Measured properties

| formula | cell volume, measured |
|---|---|
| Tb3Mn3Ga2Si (P-62m, Z = 1, diffraction) | 180.9 Å³, or 20.09 Å³ per atom |
| Sr3V4CdO14 (P41212, 88 atoms per cell, diffraction) | 1273 Å³, or 14.47 Å³ per atom |